Computed values

Q: What does r2SCAN meta-GGA give for OsNiTi2Sb2 (I-42d)?
A: The nearest neighbours (Ni–Sb) is 2.57 Å and the nearest neighbours (Ti–Os) is 2.60 Å.

Task: estimate the r²SCAN+rVV10 result for a-(Ti0.39Si0.37Hf0.24)O2 (remark: a learned potential made the glass; this method failed its lab check; its conductivities tend to be low).
Answer: Allen-Feldman thermal conductivity (100 K) 0.387 W/(m K), Allen-Feldman thermal conductivity (150 K) 0.544 W/(m K), Allen-Feldman thermal conductivity (200 K) 0.660 W/(m K), Allen-Feldman thermal conductivity (250 K) 0.746 W/(m K), Allen-Feldman thermal conductivity (400 K) 0.897 W/(m K) and Allen-Feldman thermal conductivity (500 K) 0.950 W/(m K)

Q: What does SevenNet-0 (machine-learned potential) give for AlGaNi2CoFeTi2 (Pmm2) (1 + 1 superlattice)?
A: The energy of formation is -0.60 eV per atom.

Q: What does r2SCAN meta-GGA give for Ti3Zr in contact with a-ZrO2 (remark: a learned potential made the glass; this method failed a lab check: effective work function on HfO₂)?
A: The effective work function is 3.718 eV.

Q: What does HSE06 hybrid DFT give for a chromium substitutional on magnesium in ordered Mg0.8Cd0.2S (I-4m2)?
A: The transition level above valence band (+2/+1) is 0.20 eV, the transition level below conduction band (+2/+1) is 3.54 eV, the transition level above valence band (+1/0) is 1.23 eV, the transition level below conduction band (+1/0) is 2.51 eV, the transition level above valence band (0/-1) is 3.19 eV and the transition level below conduction band (0/-1) is 0.55 eV.

Q: What does r²SCAN+rVV10 give for TiW(110) [bcc (110)] deposited on CdF2(110), lattice match 3 (remark: this method failed a lab check: work of separation)?
A: The work of separation is 2.69 J/m².

Q: What does r2SCAN meta-GGA give for InBi3O7 (C2221)?
A: The energy of formation is -1.24 eV per atom.

Task: estimate the r2SCAN meta-GGA result for the (100) In2Ni2Ca surface (C2/m).
Answer: adsorption energy of whole CO in r2SCAN -0.79 eV

Q: What does r²SCAN+rVV10 give for MnP-structured IrSi(011) covered by AgMg(110)?
A: The work of separation is 2.47 J/m², the work of adhesion (at most twice the metal's surface energy) is 2.18 J/m², the contact angle is 0 degrees and the spacing is 1.89 Å.

Q: What does r²SCAN+U give for MnCrVO4 (Imma)?
A: The net moment is 0.14 μB per atom.

Task: estimate the r²SCAN+rVV10 result for TaNa2RbP8 (P4/nnc).
Answer: density 2.97 g/cm³ and cohesive energy 3.70 eV/atom

Task: estimate the r2SCAN meta-GGA result for La2Pd6Si (Immm).
Answer: states at the Fermi level 0.24 per eV per atom

Q: What does HSE06 hybrid DFT give for Cs4Se2TeS3 (P1) (P1 order with 25% unlike pairs) (remark: doubtful: a label or description may not fit the structure that was computed)?
A: The calculated band gap is 1.84 eV.

Task: estimate the r²SCAN+U result for Cr2BaNaF9 (P21/c).
Answer: net moment 0.00 μB per atom

Task: estimate the HSE06 + SOC result for negative charge carriers (e⁻) in NbInBa4O8 (Cmmm).
Answer: Seebeck coefficient at 300 K (doping 1e+18 per cm³) -526 μV/K, Seebeck coefficient at 300 K (doping 1e+19 per cm³) -330 μV/K, Seebeck coefficient at 300 K (doping 1e+20 per cm³) -151 μV/K and Seebeck coefficient at 300 K (doping 1e+21 per cm³) -65 μV/K

Q: What does r2SCAN meta-GGA give for Ni3FeY2P4 (P-4m2)?
A: The largest spin moment within a sphere is 2.12 μB.

Task: estimate the HSE06 hybrid DFT result for C18H16BNO4 (Cc).
Answer: calculated least direct gap 3.15 eV and calculated band gap with spin-orbit coupling 3.15 eV

Task: estimate the HSE06 hybrid DFT result for C18H14F2N2Si (P-1).
Answer: calculated band gap 2.94 eV

Q: What does r2SCAN meta-GGA give for Zn2PtPd (P4/mmm)?
A: The permittivity at 633 nm (ε1) is -5.3 and the permittivity at 633 nm (ε2) is 13.

As measured, YInO3 (P63cm) has a band gap of 3.8 eV (powder, diffuse reflectance edge).
Task: estimate the DFT-LDA result for hexagonal yttrium indium oxide (P63cm).
Answer: calculated band gap 2.21 eV

Task: estimate the r2SCAN meta-GGA result for Cu2AgF5 (Cmcm).
Answer: bulk over shear modulus 3.38, longitudinal sound speed 3.97 km/s, transverse sound speed 1.83 km/s, mean sound speed 2.06 km/s, Debye temperature 262 K and minimum lattice thermal conductivity 0.78 W/(m K)

Q: What does r2SCAN meta-GGA give for Al2Mg7Ba3 (R-3m)?
A: The interband ε2 (0.5 eV) is 95, the interband ε2 (0.75 eV) is 64, the interband ε2 (1 eV) is 37, the interband ε2 (1.25 eV) is 25, the interband ε2 (1.5 eV) is 21 and the interband ε2 (2 eV) is 16.

Q: What does r2SCAN meta-GGA give for Co5Al4Si (P4/mmm)?
A: The rms displacement along one axis at 0 K (Co) is 0.037 Å, the rms displacement along one axis at 0 K (Al) is 0.045 Å and the rms displacement along one axis at 0 K (Si) is 0.045 Å.

Q: What does r²SCAN with HSE06 band edges give for a hydrogen vacancy defect in potassium hydride (Fm-3m)?
A: The transition level above valence band (+1/0) is 2.79 eV, the transition level below conduction band (+1/0) is 1.70 eV, the transition level above valence band (0/-1) is 4.38 eV and the transition level below conduction band (0/-1) is 0.12 eV.